SnMgO2 (space group No. 38) was studied in DFT-r2SCAN, where its calculated Eg (direct) equals 1.668 eV.
cubic potassium tantalate (+1.5% (001) biaxial strain) was studied in PET-MAD-S 1.6 (machine-learned potential), where its average volume per atom equals 13.1 Å³/atom. Experimentally, unstrained KTaO3 (Pm-3m) has a volume of 12.69 Å³/atom (298 K, diffraction).